Computed values

With r2SCAN, we obtain for B-type scandium sesquioxide (C2/m) a non-SOC r2SCAN band gap of 4.05 eV. When Sc2O3 (bixbyite, Ia-3) is measured, the band gap is 6.3 eV.

Calculations on cesium azidotetrazolate (P212121) with r2SCAN yield a non-SOC r2SCAN band gap of 3.65 eV.

Calculations on AuI6Na (P-1) with r2SCAN yield a non-SOC r2SCAN band gap of 1.10 eV.

Calculations on B24CMg2 (P-4n2) with r2SCAN yield a non-SOC r2SCAN band gap of 2.74 eV.

With r2SCAN, we obtain for Cs2CuH5 (I4mm) a non-SOC r2SCAN band gap of 1.49 eV.

With r2SCAN, we obtain for NaAs4O6At (P6/mmm) a non-SOC r2SCAN band gap of 2.76 eV.

Calculations on ReSbO6 (P21/m) with r2SCAN yield a non-SOC r2SCAN band gap of 2.08 eV.

With r2SCAN, we obtain for Ba2GaS5Sc (Cmc21) a non-SOC r2SCAN band gap of 2.22 eV.

Calculations on C13H16O4 (P-1) with r2SCAN yield a non-SOC r2SCAN band gap of 2.92 eV.

Calculations on TlClO3 (R3m) with r2SCAN yield a non-SOC r2SCAN band gap of 4.86 eV.

Calculations on C9H6BrClO (P21/c) with r2SCAN yield a non-SOC r2SCAN band gap of 2.94 eV.

With r2SCAN, we obtain for Au2In2Se3S (C2) a non-SOC r2SCAN band gap of 1.58 eV.

Calculations on K4Ti2(O2)2F8·H2O (C2/c) with r2SCAN yield a non-SOC r2SCAN band gap of 3.18 eV.

Calculations on SrCa2PbBr8 (P2/m) with r2SCAN yield a non-SOC r2SCAN band gap of 4.21 eV.

Calculations on antifluorite dimagnesium germanide with r2SCAN yield a non-SOC r2SCAN band gap of 0.44 eV. When Mg2Ge (Fm-3m) is measured, the band gap is 0.54 eV (polycrystal).

With r2SCAN, we obtain for C7H8BrNO (P-1) a non-SOC r2SCAN band gap of 3.53 eV.